Calculated properties

With HSE, we obtain for Na3NpO6 (space group #14) a calculated band gap of 2.54 eV. Calculations on L12 Pt3Ag (space group Pm-3m) with DFT-LDA yield a calculated band gap of 0.00 eV. With HSE, we obtain for Ba2S (space group P4/nmm) a calculated band gap of 0.00 eV. Calculations on C4CdMg3O12 (space group #155) with HSE yield a calculated band gap of 5.79 eV. Calculations on CoGaY (space group #12) with r²SCAN yield a calculated band gap of 0.00 eV. With HSE, we obtain for InSb2Zn (space group #122) a calculated band gap of 0.00 eV. With r2SCAN0, we obtain for Ag2VI3O11 (space group Pbca) (on the r2SCAN+rVV10 structure) a calculated band gap of 2.97 eV. Calculations on Ba2ThS6 (space group P42/nmc) with HSE yield a calculated band gap of 2.28 eV. Experiment gives it a band gap of 2.46 eV (optical measurement). Calculations on AgAl2LiSe4 (space group #82) with r²SCAN yield a calculated band gap of 2.61 eV. Calculations on C4H12N6 (space group #14) with HSE yield a calculated band gap of 5.94 eV. Calculations on HKSn (space group #40) with HSE yield a calculated band gap of 0.98 eV. Calculations on In3Pd2Pt (space group #164) with LAK yield a calculated band gap of 0.00 eV.